r2SCAN meta-GGA gives CuTaO3 (space group R-3c) a D_calc of 8.83 g/cc, a signed distance to the hull of all other phases (positive above) of 80 meV per atom and an atomisation energy per atom of 6.28 eV per atom.
DFT (PBE) gives Pd2Mn3O8 (space group C2/m, #12) a D_calc of 5.67 g/cc, a signed distance to the hull of all other phases (positive above) of 121 meV per atom and an atomisation energy per atom of 4.57 eV per atom.
r2SCAN meta-GGA gives Co20Al3B6 (space group Fm-3m) a D_calc of 7.82 g/cc, a signed distance to the hull of all other phases (positive above) of 33 meV per atom, an atomisation energy per atom of 5.11 eV per atom and a density of states at the Fermi level of 0.86 per eV per atom.
r2SCAN meta-GGA predicts that TaCu2LaBa2O8 (space group P4/mmm, #123) has a D_calc of 7.41 g/cc and an atomisation energy per atom of 5.97 eV per atom.
r²SCAN+rVV10 predicts that MnCsH3 (space group R-3m, #166) has a D_calc of 3.78 g/cc, an atomisation energy per atom of 2.41 eV per atom and a density of states at the Fermi level of 0.16 per eV per atom.
r²SCAN+rVV10 predicts that LiTmTe2O6 (space group R3, #146) has a D_calc of 5.61 g/cc.
r²SCAN+rVV10 gives Pb3SrGeSe5 (space group Cm, #8) a D_calc of 6.96 g/cc, a signed distance to the hull of all other phases (positive above) of 59 meV per atom and an atomisation energy per atom of 3.76 eV per atom.
r²SCAN+rVV10 gives BiScPo3 (space group C2/m, #12) a D_calc of 8.37 g/cc, a signed distance to the hull of all other phases (positive above) of 39 meV per atom and an atomisation energy per atom of 3.42 eV per atom.
DFT (PBE) predicts that Cd3PCl3 (space group P-3m1, #164) has a D_calc of 4.15 g/cc, a signed distance to the hull of all other phases (positive above) of -1 meV per atom and an atomisation energy per atom of 2.22 eV per atom. Measurements on Cd3PCl3 (trigonal, P-3) find a density of 4.4 g/cm³ (powder, measured density).
r2SCAN meta-GGA predicts that NaNb3O4 (space group P-4m2) has a D_calc of 6.89 g/cc, a signed distance to the hull of all other phases (positive above) of 573 meV per atom, an atomisation energy per atom of 5.74 eV per atom and a density of states at the Fermi level of 0.42 per eV per atom.
r2SCAN meta-GGA predicts that PtCaAs (space group I4_1md, #109) has a D_calc of 8.00 g/cc, an atomisation energy per atom of 4.69 eV per atom and a density of states at the Fermi level of 0.35 per eV per atom.
r2SCAN meta-GGA predicts that Cs2(ClO4)I (space group I-42m) has a D_calc of 3.63 g/cc.
r2SCAN meta-GGA gives GaLaBaO4 (space group P2_12_12_1, #19) a D_calc of 6.33 g/cc, a signed distance to the hull of all other phases (positive above) of -19 meV per atom and an atomisation energy per atom of 5.87 eV per atom.
DFT (PBE) predicts that Li12Cu5Al3 (space group Pmm2) (no spin) has a D_calc of 2.53 g/cc, an atomisation energy per atom of 2.45 eV per atom and a density of states at the Fermi level of 0.37 per eV per atom.
r2SCAN meta-GGA predicts that NiLiAs (space group R-3m, #166) has a D_calc of 5.28 g/cc, a signed distance to the hull of all other phases (positive above) of 94 meV per atom, an atomisation energy per atom of 3.52 eV per atom and a density of states at the Fermi level of 0.42 per eV per atom.
r²SCAN+rVV10 predicts that CaPbTeO6 (space group P42nm) has a D_calc of 6.58 g/cc, a signed distance to the hull of all other phases (positive above) of 43 meV per atom and an atomisation energy per atom of 4.42 eV per atom.
DFT (PBEsol) gives WB2O6 (space group Cm, #8) a D_calc of 3.68 g/cc.
r2SCAN meta-GGA gives VKSe2 (space group R-3m, #166) a D_calc of 4.30 g/cc, a signed distance to the hull of all other phases (positive above) of 32 meV per atom and an atomisation energy per atom of 3.81 eV per atom.
r²SCAN+rVV10 gives ZrBaSe3 (space group Fddd, #70) a D_calc of 4.88 g/cc, a signed distance to the hull of all other phases (positive above) of 180 meV per atom and an atomisation energy per atom of 5.05 eV per atom.
r²SCAN+rVV10 gives Tl3SbO3 (space group P6_3mc, #186) a D_calc of 8.87 g/cc and an atomisation energy per atom of 3.58 eV per atom.
r²SCAN+rVV10 predicts that Zr3N2Se2Br2 (space group R-3m, #166) has a D_calc of 5.45 g/cc, a signed distance to the hull of all other phases (positive above) of 11 meV per atom and an atomisation energy per atom of 5.80 eV per atom.
r²SCAN+rVV10 predicts that ZrCsBr3 (space group P-6m2, #187) has a D_calc of 4.75 g/cc, a signed distance to the hull of all other phases (positive above) of 91 meV per atom and an atomisation energy per atom of 3.89 eV per atom.
r2SCAN meta-GGA predicts that Al2GaLi3O6 (space group P4_32_12, #96) has a D_calc of 3.13 g/cc, a signed distance to the hull of all other phases (positive above) of 16 meV per atom and an atomisation energy per atom of 5.35 eV per atom.
r2SCAN meta-GGA predicts that YbBrF (space group P4/nmm, #129) has a D_calc of 7.36 g/cc, a signed distance to the hull of all other phases (positive above) of -48 meV per atom and an atomisation energy per atom of 4.56 eV per atom.
r²SCAN+rVV10 gives Ge9As (space group P3m1, #156) a D_calc of 5.41 g/cc, a signed distance to the hull of all other phases (positive above) of 80 meV per atom, an atomisation energy per atom of 3.89 eV per atom and a density of states at the Fermi level of 0.17 per eV per atom.
r²SCAN+rVV10 gives VCr2MgS6 (space group R-3, #148) a D_calc of 3.46 g/cc, a signed distance to the hull of all other phases (positive above) of 70 meV per atom, an atomisation energy per atom of 4.40 eV per atom and a density of states at the Fermi level of 0.42 per eV per atom.
r2SCAN meta-GGA gives Ni3Ca2 (space group P-3m1, #164) a D_calc of 3.83 g/cc, an atomisation energy per atom of 3.72 eV per atom and a density of states at the Fermi level of 0.715 per eV per atom.
r²SCAN+rVV10 predicts that Au2KP3 (space group C2/c, #15) has a D_calc of 6.78 g/cc, a signed distance to the hull of all other phases (positive above) of -7 meV per atom and an atomisation energy per atom of 3.54 eV per atom.
r2SCAN meta-GGA predicts that HgNa4Cs (space group I4/mcm, #140) has a D_calc of 2.52 g/cc and an atomisation energy per atom of 0.99 eV per atom.
r²SCAN+D3 predicts that KrCl2 (space group Ibam, #72) has a D_calc of 2.34 g/cc and a signed distance to the hull of all other phases (positive above) of 23 meV per atom.
r2SCAN meta-GGA gives LiAlO2 (space group Pna21) a D_calc of 2.72 g/cc, a signed distance to the hull of all other phases (positive above) of 6 meV per atom and an atomisation energy per atom of 5.68 eV per atom. In experiments on LiAlO2 (Pna21), the density is 2.685 g/cm³ (β, orthorhombic).
DFT (PBEsol) predicts that Be2CaP2 (space group P-3m1, #164) has a D_calc of 2.548 g/cc, a mean NN distance of 2.349 Å, a lattice parameter a of 3.715 Å, a c of 6.547 Å and an average nearest-neighbor distance at the 4-coordinate Be site of 2.230 Å. Experiment gives it a = 3.76, c = 6.641 Å (Guinier X-ray powder diffraction).